DFT results

compound, symmetry, case, functional, remark, result, experiment
Sn7GeAs8Se8, #3, 2 GPa, rVV10, -, lowest zone-center optical phonon frequency (negative if imaginary) 23.16 cm⁻¹, -
Li4Pt3Zn2 (100) surface, #66, -, r2SCAN+rVV10, -, surface energy γ 1.06 J m-2, -
Sr12Si3GeO4, Pm, +1.5% uniaxial strain along [001], GGA-PBEsol, -, hole eff. mass (directional harmonic avg.) 0.135 m0; E(ε) − E(0) 1.216 meV/atom; uniaxial stress (tension positive) 1.060 GPa, -
C6H10INO2, #2, -, r2SCAN+D3(BJ), -, calculated band gap 3.99 eV, -
ZrS2, #227, -, r²SCAN, -, G-modulus 29.8 GPa; Young's modulus of elasticity 73.0 GPa; transverse contraction ratio 0.22; calculated density 3.60 g cm⁻³; K 43.8 GPa; universal anisotropy index A^U 0.42, "ZrS2 (C6 (CdI2 type), P-3m1): density 3.87 g/cm³ (298 K); ZrS2 (P-3m1): bulk modulus 32.7 GPa (powder, synchrotron XRD without pressure medium)"
Sr2La4Sn3O2, #139, -, r²SCAN, "metallic, and in good metals electrons carry most of the heat", B/G 1.84; longitudinal wave speed cL 4.04 km s⁻¹; transverse sound velocity 2.27 km s⁻¹; Debye-averaged speed of sound 2.52 km s⁻¹; T_Debye 241 K; κ_min 0.49 W/m-K, -
ScAl2N3, #119, uniaxially strained by +2% along [001], mBJ, -, calculated band gap 3.70 eV, -
ScAlO3, Pmn21, -, r²SCAN, -, electron band mass 0.58 m0, -